Calculated properties

* ThPd5Cu2 (space group I4/mmm): r2SCAN meta-GGA plasma frequency 2.54 eV, rms Fermi velocity 4.24 ×10⁵ m/s, resistivity times mean free path 39.5 ×10⁻¹⁶ Ω m², lowest plasma frequency 2.41 eV, highest plasma frequency 2.79 eV, resistivity times mean free path along best axis 33.6 ×10⁻¹⁶ Ω m²
* Ba2Bi (space group I4/mmm): r2SCAN+rVV10 mean interband ε2 from 800 to 2500 nm 4.6
* La₅N₆Ta (space group C2/m, #12): r2SCAN meta-GGA unscreened plasma energy of free electrons 3.55 eV, least unscreened plasma energy over polarisations 3.29 eV, lowest plasmon 1.47 eV, width of clear window above plasmon 0.18 eV, sunlight absorbed by an opaque piece 65 %, daylight through a 10 nm film 66 %
* KMgAs (space group P4/nmm), temperature: 300: HSE06 hybrid DFT lattice thermal conductivity along c at 300 K by the Boltzmann equation in HSE06 1.80 W/(m K)
* Ru₃W (space group Pmmn, #59): r2SCAN meta-GGA volume 14.1 Å³/atom
* rhombohedral F₃Sc (space group R3̄c, #167): r2SCAN shifted to the HSE06 gap refractive index at 589 nm (across c) 1.43, refractive index at 589 nm (along c) 1.44; vs measured: F3Sc (Pm-3m): refractive index 1.4 (single crystal, refractometry at 589 nm), refractive index 1.401 (at 589 nm, only one index listed)
* C₁₄H₁₄Cl₂CuN₂O₂ (space group P1̄, #2): r2SCAN+rVV10 bulk over shear modulus 2.34, longitudinal sound speed 3.51 km/s, transverse sound speed 1.83 km/s, mean sound speed 2.05 km/s, Debye temperature 281 K, minimum lattice thermal conductivity 0.85 W/(m K)
* PtRh₃Sn₄ (space group Pm, #6): r2SCAN meta-GGA nearest neighbours (Rh–Sn) 2.62 Å, nearest neighbours (Pt–Sn) 2.70 Å
* C7H5Br2NO2 (space group P-1): r2SCAN+rVV10 energy above hull 372 meV/atom, cohesive energy 4.78 eV/atom, density 2.44 g/cm³
* amorphous Co65Fe23B6Zr6: r2SCAN meta-GGA (remark: a learned potential made the glass; this method failed its lab check) vibrational thermal conductivity at 300 K 0.90 W/(m K)
* P-3m1 SnS2(0001) on I-42d CuGaS2(101): r2SCAN+rVV10 with HSE06 band edges valence offset (film less substrate) -1.33 eV, conduction offset (film less substrate) -1.23 eV
* IrNiZnZr (space group I4̄m2, #119): r2SCAN meta-GGA interband ε2 (0.5 eV) 26, interband ε2 (0.75 eV) 34, interband ε2 (1 eV) 33, interband ε2 (1.25 eV) 27, interband ε2 (1.5 eV) 26, interband ε2 (2 eV) 21
* La2PdAu (space group P21/m): r2SCAN meta-GGA interband ε2 (3 eV) 9.0, interband ε2 (5 eV) 5.4
* BaO₇P₂Zn (space group P1̄, #2): r2SCAN meta-GGA elastic constant (C45) 4.4 GPa, elastic constant (C46) 3.6 GPa, elastic constant (C56) -1.8 GPa
* B₄F₃FeKO₆ (space group P2₁/c, #14): HSE06 hybrid DFT theoretical band gap 4.27 eV
* BiK₂O₆Ru (space group Fm3̄m, #225): r2SCAN meta-GGA mean distance to the nearest neighbour 2.144 Å
* C10H18N4O4S3 (space group P-1): r2SCAN+rVV10 electrons per atom (filled shells, N 2p) 3.2, band centre from the valence band top (filled shells, N 2p) -4.20 eV, electrons per atom (filled shells, S 3p) 3.8, band centre from the valence band top (filled shells, S 3p) -2.80 eV
* Na₃Pa₂Se₆Y (space group C2/m, #12): r2SCAN+rVV10 net magnetic moment 0.00 μB/atom
* La₂Nb₃O₈S₂ (space group Pnnm, #58): r2SCAN meta-GGA nearest neighbours (Nb–O) 1.82 Å, nearest neighbours (Nb–S) 2.45 Å, nearest neighbours (La–O) 2.48 Å
* RuP₂(101)/CsGeI₃(112̄0) stack: r2SCAN+rVV10 work of separation 0.586 J/m², shortest distance across 2.41 Å, interface dipole -0.136 eV
* BiIrSc₄ (space group P2₁/m, #11): r2SCAN meta-GGA states at the Fermi level 0.76 per eV per atom
* NiPt6In (space group P4/mmm), +1% biaxial strain in the (100) plane: r2SCAN meta-GGA density of states within about 0.2 eV of the Fermi level 1.225 states/eV per atom, energy relative to the unstrained cell 2.069 meV/atom, mean in-plane stress, positive in tension 2.059 GPa
* BaCd₃O₈Sn₂ (space group Pm, #6): r2SCAN meta-GGA mean electronic relative permittivity 4.546, long-wavelength refractive index (mean over directions) 2.132
* Au₃NbSeTe₃ (space group R3m, #160): MACE-MPA-0+D3(BJ) (machine-learned potential) bulk modulus 32 GPa